Ir3 Y5 [P6_3/mcm, hexagonal] by DFT (PBEsol) -> electronic density of states near the Fermi level (within about 0.4 eV) 0.696 states/eV per atom
Pd4 Ti4 Zn1 [I4/mmm, tetragonal], neutral palladium vacancy defect (Vac_Pd), 27-atom host supercell by optB88-vdW -> electronic density of states near the Fermi level (within about 0.4 eV) 1.009 states/eV per atom
Pd5 Pt3 V4 [C2, monoclinic] by LAK -> electronic density of states near the Fermi level (within about 0.4 eV) 0.740 states/eV per atom
L12 Fe3Ga [Pm-3m, cubic] by hybrid DFT (HSE06) -> electronic density of states near the Fermi level (within about 0.4 eV) 0.537 states/eV per atom, spin polarisation in the vicinity of the Fermi level -53.99 %, highest spin magnetic moment among all atomic sites 2.987 Bohr magnetons [experiment: Fe3Ga (Fm-3m): ordered moment 2.5 μB (for Fe)]
As1 Pd2 Sn1 Sr1 [P4/nmm, tetragonal], neutral tin vacancy defect (Vac_Sn), 30-atom host supercell by hybrid DFT (HSE06) -> electronic density of states near the Fermi level (within about 0.4 eV) 0.345 states/eV per atom
Y6C3Se2S [C2/m], at 3 GPa by r²SCAN+SOC -> electronic density of states near the Fermi level (within about 0.4 eV) 0.070 states/eV per atom
B2 Co1 La1 Ru1 [I-4m2, tetragonal] by hybrid DFT (HSE06) -> electronic density of states near the Fermi level (within about 0.4 eV) 0.194 states/eV per atom
In2 Ta3 Ti3 [I4mm, tetragonal] by DFT (LDA) -> electronic density of states near the Fermi level (within about 0.4 eV) 1.039 states/eV per atom
Ga2 Hf1 Zr1 [C2, monoclinic], -3% equibiaxial strain in (100) by DFT (PBEsol) -> electronic density of states near the Fermi level (within about 0.4 eV) 0.600 states/eV per atom, strain-induced change in total energy 30.48 meV atom⁻¹, half-trace of the in-plane stress tensor (compression negative) -8.751 GPa
Ni2 Np1 [R-3m, rhombohedral] by DFT (r2SCAN) -> electronic density of states near the Fermi level (within about 0.4 eV) 1.112 states/eV per atom, highest spin magnetic moment among all atomic sites 3.612 Bohr magnetons
Mg1 O1 Sc2 Y1 [P4/mmm, tetragonal], neutral magnesium antisite on the yttrium site (Mg_Y), 30-atom host supercell by hybrid DFT (HSE06) -> electronic density of states near the Fermi level (within about 0.4 eV) 0.535 states/eV per atom
Ga1 K1 O1 Te1 [Pmm2, orthorhombic] by PBEsol+D3(BJ) (remark: doubtful: the k-mesh, or the interpolation on it, may be too coarse) -> electronic density of states near the Fermi level (within about 0.4 eV) 0.167 states/eV per atom
MnCuCo4Sn2 [P4/mmm], 2 + 2 superlattice by BLYP -> electronic density of states near the Fermi level (within about 0.4 eV) 0.972 states/eV per atom, spin polarisation in the vicinity of the Fermi level -19.21 %, highest spin magnetic moment among all atomic sites 3.081 Bohr magnetons
Rh2 Ti1 [Pnma, orthorhombic] by DFT (LDA) -> electronic density of states near the Fermi level (within about 0.4 eV) 0.613 states/eV per atom
Mo3 Se3 Ta1 Te5 [P3m1, trigonal] by DFT (LDA) -> electronic density of states near the Fermi level (within about 0.4 eV) 0.300 states/eV per atom
B2 Np1 Si1 [R-3m, rhombohedral] by PBEsol+SOC -> electronic density of states near the Fermi level (within about 0.4 eV) 1.306 states/eV per atom, highest spin magnetic moment among all atomic sites 2.852 Bohr magnetons, largest orbital moment magnitude on any atom 2.814 Bohr magnetons
Au6 Ge1 Mg1 [P4/mmm, tetragonal], arsenic substituting for germanium (As_Ge), site fraction 1/4 by DFT (LDA) -> electronic density of states near the Fermi level (within about 0.4 eV) 0.330 states/eV per atom
Cr4Al11 [P-1] by PBEsol+SOC -> electronic density of states near the Fermi level (within about 0.4 eV) 0.564 states/eV per atom, highest spin magnetic moment among all atomic sites 1.585 Bohr magnetons, largest orbital moment magnitude on any atom 0.005 Bohr magnetons
Ag1 Cu1 O4 Pd1 [Imma, orthorhombic] by DFT (PBEsol) -> electronic density of states near the Fermi level (within about 0.4 eV) 0.481 states/eV per atom
Fe5Co [P-62m] by HISS -> electronic density of states near the Fermi level (within about 0.4 eV) 0.461 states/eV per atom
Ge2 Pd3 Pt3 Si1 [P-6, hexagonal], gallium substituting for silicon (Ga_Si), 25% Ga doping by MVS -> electronic density of states near the Fermi level (within about 0.4 eV) 0.241 states/eV per atom
Mn1 Mo1 V2 [Immm, orthorhombic] by DFT (r2SCAN) -> electronic density of states near the Fermi level (within about 0.4 eV) 0.666 states/eV per atom
In1 Ir1 O4 [P2/c, monoclinic] by rev-vdW-DF2 -> electronic density of states near the Fermi level (within about 0.4 eV) 0.714 states/eV per atom
La2PdCuGe2 [P-6m2], Si substituting for Ge (next to 3 Pd), 12.5% Si by hybrid DFT (HSE06) (remark: doubtful) -> electronic density of states near the Fermi level (within about 0.4 eV) 0.376 states/eV per atom